Simulation summary

crystal  space group  case  method  remark  result  measured
La2Rh3AgSb4  P-4m2, no. 115  -  DFT (r2SCAN)  -  CIELAB lightness 71; a* value -3; b* 2; CIE 1976 a,b chroma 4  -
Zr4GaSi3  Cm, no. 8  -  DFT (r2SCAN)  -  formation energy from the elements -0.9 eV atom⁻¹  -
Tl2CuI3  Pnnm, no. 58  -  r²SCAN+rVV10  -  E_hull 0.0 meV/atom; cohesive energy of the solid 2.76 eV atom⁻¹; volumetric mass density 7.05 g/cm3; formation energy with SOC -0.499 eV atom⁻¹  -
Li3YSc2S3Te3  P31m, no. 157  +0.8% biaxial strain in the (10-10) plane  hybrid DFT (HSE06)  -  computed minimum direct band gap 2.451 eV; energy relative to the unstrained structure 0.844 meV/atom; direction-averaged in-plane stress σ_ip (positive for tension) 0.680 GPa  -
KBPO4F  Cc, no. 9  at 300 K  DFT (r2SCAN)  -  phonon thermal conductivity (κ_ph) 3.0 W m⁻¹ K⁻¹; lattice thermal conductivity without isotope scattering 3.1 W m⁻¹ K⁻¹; lattice thermal conductivity including grain-boundary scattering (100 nm grains) 2.6 W m⁻¹ K⁻¹; phonon thermal diffusivity D_ph 1.5 mm²/s; heat capacity at constant volume (C_v) 1.99 MJ/(m³ K); heat-capacity-weighted mean anharmonic linewidth relative to frequency (%) 2.6  -
ordered SrSn1.5Ge0.5  Imm2, no. 44  -  DFT (r2SCAN)  -  Sn 5s PDOS per atom integrated over occupied states 1.5; occupied Sn 5s band center relative to the Fermi level -7.27 eV; Sn 5p PDOS per atom integrated over occupied states 3.1; occupied Sn 5p band center relative to the Fermi level -2.51 eV; Ge 4s PDOS per atom integrated over occupied states 1.6; occupied Ge 4s band center relative to the Fermi level -8.36 eV  -
C16H11NO3  P-1, no. 2  -  r²SCAN+rVV10  -  m_e* at 15° from a 2.3 m_e; m_e* at 9° from the ab-plane normal 3.5 m_e; m_e* at 19° from b 6.5 m_e  -
MgLa2  P4/mmm, no. 123  -  hybrid DFT (HSE06)  -  electronic density of states near the Fermi level (within about 0.2 eV) 0.971 states/eV per atom  -
Mg3ZnO4  P4/mmm  interstitial Zn  r²SCAN with HSE06 band edges  further charges may be stable  (2+/1+) double donor level above the valence band 3.72 eV; (2+/1+) double donor level below the conduction band 0.80 eV; (1+/0) donor level above the valence band 4.00 eV; (1+/0) donor level below the conduction band 0.53 eV  -
Rb2CuMnSe4  Fddd, no. 70  -  r²SCAN+rVV10 shifted to the HSE06 gap  -  n_∞ 3.66; electronic part of the relative permittivity (ε_el) 13.4; n(589 nm) 2.40; long-wavelength birefringence 1.403; birefringence at a wavelength of 589 nm 0.807; direct absorption onset at α = 1 μm⁻¹ 0.41 eV  -
NaCuSe  Cmme, no. 67  -1% biaxial strain in the (001) plane  DFT (r2SCAN)  doubtful: it relaxed to a cell whose proportions differ from the given one's by over 8%  volume per atom 25 A^3/atom  unstrained NaCuSe (P4/nmm): volume = 19.11 Å³/atom (diffraction)
Fe2Pt9Ag  P4/mmm, no. 123  -  DFT (r2SCAN)  -  mean atoms-in-molecules (AIM) charge on Fe 1.06 e; mean atoms-in-molecules (AIM) charge on Pt -0.27 e; mean atoms-in-molecules (AIM) charge on Ag 0.32 e  -
CrSiF6·4H2O  P2_1/c, no. 14  -  r²SCAN+U+rVV10  -  Curie–Weiss temperature 0.35 K  -
Rb2Mg2S3  C2/m  -  hybrid DFT (HSE06)  -  computed electronic band gap 3.3 eV  -
CoSnTeO6  P-31c  -  r²SCAN+U  -  mean atoms-in-molecules (AIM) charge on Co 1.50 e; mean atoms-in-molecules (AIM) charge on Sn 2.57 e; mean atoms-in-molecules (AIM) charge on Te 3.40 e; mean atoms-in-molecules (AIM) charge on O -1.25 e  -
C7H4BrNO3  P2_1/c, no. 14  -  r²SCAN+rVV10  -  electron effective mass along b 3.6 m_e; effective electron mass in the a direction 5.8 m_e  -
LaRu2B2  Fddd  (111) surface, ending in La over B  DFT (r2SCAN)  -  Δz of surface La (positive away from the slab center) -0.10 Å  -
AgPd3O6  Cmmm  -  DFT (r2SCAN)  -  computed electronic band gap 0.0 eV  -
cubic GaP  -  -  SCAN  -  formation energy from the elements -0.5 eV atom⁻¹  formation enthalpy = -102.5 kJ/mol (cubic, 298 K)
Na2Ag2NiCl6  C2/m  -  hybrid DFT (HSE06)  -  highest Ni on-site moment magnitude within atom-centered spheres 1.70 μB  -
GeSi7  P3m1  -  SCAN+rVV10  -  computed minimum direct band gap 1.209 eV  -
WMoNi2  Pm  -  PBEsol+DMFT  -  computed electronic band gap 0.0 eV  -
PtU2S4  Fdd2  -  DFT (r2SCAN)  -  electron density-of-states effective mass 2.9 m_e; N_c at room temperature 1.3e+20 cm⁻³; ΔE to next CB (same spin) 0.00 eV; separation between the spin-up and spin-down conduction band minima 0.85 eV; m_h* 3.2 m_e; effective hole mass for density of states calculations 4.2 m_e  -
ZrNi2Cd3  Fd-3m  -  DFT (r2SCAN)  -  magnetization M 0.0 Bohr magnetons per atom  -
TiNb5NiPt  Pmm2  -0.75% biaxial strain in the (100) plane  DFT (PBEsol)  -  volume per atom 16 A^3/atom  -
wolframite-type GaTaO4  -  -2.4% biaxial strain in the (001) plane  B3LYP  -  lowest zone-centre optic mode frequency (negative when imaginary) 117.5 cm-1  -
Zn3BeO4  Pmn2_1, no. 31  at 600 K  DFT (r2SCAN)  -  κ_L along a in a single 100 nm grain 5.0 W m⁻¹ K⁻¹; b-axis lattice thermal conductivity of a single 100 nm grain 4.5 W m⁻¹ K⁻¹; lattice contribution to the thermal conductivity along c within one grain of size 100 nm 5.9 W m⁻¹ K⁻¹  -
C4H7ClN2Na2O4S  Imma, no. 74  -  r²SCAN+rVV10  -  nearest-neighbour bond length d(O–H) 0.97 Å; nearest-neighbour bond length d(N–H) 1.02 Å; nearest-neighbour bond length d(C–H) 1.08 Å; nearest-neighbour bond length d(C–O) 1.26 Å; nearest-neighbour bond length d(C–N) 1.35 Å; nearest-neighbour bond length d(C–S) 1.67 Å  -
Sr2AgGa4Sn3  P-4m2, no. 115  -  DFT (r2SCAN)  -  mean Bader atomic volume of strontium 21.2 Å^3; mean Bader atomic volume of silver 25.7 Å^3; mean Bader atomic volume of gallium 22.6 Å^3; mean Bader atomic volume of tin 30.5 Å^3  -
HoCu4Al8  I4/mmm, no. 139  -  DFT (r2SCAN)  -  volume per atom 15 A^3/atom  -
CaY2Ag3  P-3m1, no. 164  -  DFT (r2SCAN)  -  mean Bader atomic volume of calcium 14.3 Å^3; mean Bader atomic volume of yttrium 17.6 Å^3; mean Bader atomic volume of silver 31.6 Å^3  -
La2Cl5  P21/m  at 300 K  r²SCAN+rVV10  -  v_median of heat carriers along the axis of smallest κ 1.2 km/s; median phonon scattering time for heat-carrying modes in the direction of poorest heat conduction 16 ps  -